First-principles data

ordered Cs0.5Rb0.5H in P4/mmm; PBE+D4; volume per atom 29.3 Å³/atom
NbFe4Al5 in P4/nmm; r²SCAN; E_form -0.24 eV per atom
TiP2O6 in R-3, gap: G0W0, wavelength: 589, thickness: 500; r²SCAN+rVV10 with independent particles and G0W0's gap, at long wavelengths; index of refraction n(λ → ∞) at the independent-particle level 1.85; IPA birefringence Δn(0) in the static limit 0.041
CrVO4-type FePO4; HSE06; volume per atom 10.9 Å³/atom [lab value: FePO4 (P3121): volume = 13.73 Å³/atom (diffraction)]
RbClO4 in P4_2/nmc; HSE06; calculated band gap 7.63 eV
KCdSb in P-6m2; HSEsol; calculated smallest direct band-gap energy E_g,dir 0.77 eV; ρ 4.37 g cm⁻³
BeB4O4N2 in C222; HSE06; calculated band gap 6.90 eV
GaMnLa2O6 in P2_1/c; PBE; E_form -2.61 eV per atom
SnGe2Si3N8 in C2; HSEsol; calculated width of the largest electronic gap close to E_F 3.801 eV; calculated electronic gap between occupied and empty levels 3.801 eV
ordered Si0.5Ge0.5 in P-6m2; PBEsol; bulk modulus 81 GPa
Zr2Ga in I4/mcm; r²SCAN; DOS within ~0.2 eV of E_F 0.892 states/eV per atom; ħω_p (directional average) 4.101 eV; intraband plasma frequency ω_p (E ∥ ab) 3.571 eV; c-axis Drude plasma frequency 4.996 eV; orientationally averaged ρλ figure of merit 12.38 10⁻¹⁶ Ω m²; basal-plane ρλ 15.12 10⁻¹⁶ Ω m²
T2-MgAl2C2 in P-3m1, +1% uniaxial strain along [11-20]; PBEsol; bulk modulus 135 GPa